DFT results

Calculations on Cu3AuZn4 in #123 with LDA+SOC yield a N(E) within ~0.2 eV of EF of 0.253 states/eV per atom.

With PBEsol, we obtain for TiNbRu2 in P4/mmm a N(E) within ~0.2 eV of EF of 1.023 states/eV per atom, a Fermi-surface average of vF of 3.234 10⁵ m/s, a shear modulus (VRH average) of 73.86 GPa, a Young's modulus E in the Hill approximation of 201.3 GPa, an elastic modulus C11 of 348.2 GPa and an elastic modulus C12 of 175.6 GPa.

With r2SCAN, we obtain for Y3Sc3CuSi2 in #189 a N(E) within ~0.2 eV of EF of 1.356 states/eV per atom.

Calculations on LaCoO3 in #74 (under 6 GPa pressure) with WC yield a N(E) within ~0.2 eV of EF of 0.723 states/eV per atom, a spin polarization near the Fermi level of -64.07 % and a highest spin moment of any atom of 0.977 μ_B.

Calculations on SnSTe in #156 with rVV10 yield a N(E) within ~0.2 eV of EF of 0.476 states/eV per atom, a Fermi-surface average of vF of 4.351 10⁵ m/s and a total-energy difference E − E_P2/m of 40.93 meV atom⁻¹.

With LDA, we obtain for Ca2SnBiO6 in R3 a N(E) within ~0.2 eV of EF of 0.270 states/eV per atom.

Calculations on LaPd2Ga(10-10) in #194 (7.6 Å thin film) with vdW-DF3-opt1 (remark: doubtful) yield a N(E) within ~0.2 eV of EF of 0.640 states/eV per atom.

With PBEsol, we obtain for Y4Al5Zn in #38 a N(E) within ~0.2 eV of EF of 0.787 states/eV per atom.

Calculations on BaFe2Se4 in I4/m (+1.5% biaxial strain in the (001) plane) with PBEsol (remark: not the ground state) yield a N(E) within ~0.2 eV of EF of 0.719 states/eV per atom, a spin polarization near the Fermi level of -36.75 %, a highest spin moment of any atom of 0.660 μ_B, an E(ε) − E(0) of 2.231 meV atom⁻¹ and an average in-plane stress (σxx + σyy)/2 (tensile > 0) of 1.173 GPa. Experiment gives BaFe2Se4 (I4/m) an ordered moment of 2.09 μB (for Fe, at 2 K, by neutron diffraction, on a powder).

Calculations on SrMoF6 in #12 with LDA yield a N(E) within ~0.2 eV of EF of 0.936 states/eV per atom, a spin polarization near the Fermi level of 100 % and a highest spin moment of any atom of 1.628 μ_B.

With HSE12, we obtain for Ag5Sn in Cmmm a N(E) within ~0.2 eV of EF of 0.219 states/eV per atom.

With LDA, we obtain for TiCrAl6 in #123 a N(E) within ~0.2 eV of EF of 0.583 states/eV per atom, a spin polarization near the Fermi level of 40.05 % and a highest spin moment of any atom of 0.878 μ_B.